Calculated properties

crystal; space group; case; method; remark; result; observed
Ba3Lu2Hf3O12; P21/m; no spin; hybrid DFT (HSE06); -; average volume per atom 15 Å3/atom; -
YBiWO6; C2/m; -; hybrid DFT (HSE06); -; average volume per atom 13 Å3/atom; -
rhombohedral AcCa2AsO6; R3, No. 146; -; DFT (PBEsol); -; calculated energy gap 3.9 eV; -
VPdSi; P4/nmm; -; DFT (PBEsol); -; wavenumber of the lowest-lying optical phonon at the Brillouin zone centre (negative if imaginary) 128.5 cm⁻¹; -
hexagonal MgZrC3N6; P6322, No. 182; -; DFT (r2SCAN); -; enthalpy of formation -0.6 eV/atom; -
AgNiSn2; P-3m1; -; DFT (r2SCAN); without LO-TO splitting; top zone-centre optical mode 206 cm⁻¹; -
tetragonal KBC4N4; I41/a, No. 88; -; hybrid DFT (HSE06); -; calculated smallest valence-to-conduction band separation at the same k-point 7.89 eV; -
PbAl2S4; Cccm; -; DFT (r2SCAN); -; average volume per atom 23 Å3/atom; -
β-cristobalite SiO2; I-42d; at 2 GPa; PBE+D3; -; CBM effective mass 0.53 mₑ; SiO2 (amorphous): electron mass = 0.5 m_e (film, tunnelling effective mass, thermally grown thin oxide, Fowler-Nordheim tunnelling)
trigonal NbTaSc2N4; P3m1, No. 156; biaxially strained by +2.4% in the (11-20) plane, cell otherwise fixed; PET-OMat-S (machine-learned potential); -; "strain energy Es 22.33 meV per atom; average in-plane stress (σxx + σyy)/2 (tensile > 0) 13.07 GPa"; -
NaPF6; R-3; start: r²SCAN; GW (G0W0@r²SCAN); -; calculated energy gap 13.7 eV; -
hexagonal LuTlS2; P63/mmc, No. 194; -; r²SCAN+rVV10; -; "density ρ 7.51 g/cc; decomposition energy (negative if stable) -45 meV per atom; cohesive energy (E_coh) 4.96 eV/atom"; -
tetragonal sodium orthogermanate; I-4, No. 82; -; DFT (r2SCAN); -; enthalpy of formation -1.7 eV/atom; -
AlIn2GaAs4; P-42m; Fe substituting for In, 1 in 8; hybrid DFT (HSE06); doubtful: the k-mesh, or the interpolation on it, may be too coarse; "calculated largest energy gap near the Fermi level 0.621 eV; calculated HOMO-LUMO gap 0.304 eV; cell spin magnetic moment 3 Bohr magnetons; maximum local spin moment 3.274 Bohr magnetons"; -
monoclinic TaUFrO6; P21/m, No. 11; -; DFT (PBEsol); -; enthalpy of formation -2.9 eV/atom; -
LaCo; R-3m; -; DFT (r2SCAN); -; r2SCAN saturation magnetization μ_0M_s 0.44 T; -
orthorhombic HgAg2; Immm, No. 71; -; isotropic Eliashberg theory in PBEsol; -; isotropic Eliashberg Tc 0.0 K; -
monoclinic ZrSc2Cl4; P21/m, No. 11; start: r²SCAN; G0W0@r²SCAN; -; "smallest direct energy gap from single-shot GW with r²SCAN orbitals and eigenvalues 0.92 eV; r2SCAN-based G0W0 direct–fundamental gap difference 0.08 eV"; -
tetragonal Be2Cu3Li; P4/mmm, No. 123; -; DFT (r2SCAN); -; "density ρ 5.63 g/cc; decomposition energy (negative if stable) 29 meV per atom; cohesive energy (E_coh) 3.54 eV/atom; density of states at the Fermi energy 0.23 per eV per atom"; -
cubic FeCsO2; Fd-3m, No. 227; -; r²SCAN+U; -; "density ρ 4.71 g/cc; decomposition energy (negative if stable) 23 meV per atom"; -
rhombohedral Fe-I boracite (Fe3B7O13I); -; -; r²SCAN+U; -; average volume per atom 10 Å3/atom; Fe3B7O13I (F-43c): volume = 9.52 Å³/atom (diffraction)
trigonal poly(dicarbon monofluoride); P-3m1, No. 164; -; r²SCAN+rVV10; -; "density ρ 3.33 g/cc; decomposition energy (negative if stable) 222 meV per atom; cohesive energy (E_coh) 6.06 eV/atom"; -
K2Ag(CN)2; I4/mmm; -; DFT (r2SCAN); -; "density ρ 2.32 g/cc; cohesive energy (E_coh) 4.29 eV/atom"; -
tetragonal WGeSi; I4mm, No. 107; -; DFT (PBEsol); -; θD from elastic constants 525.9 K; -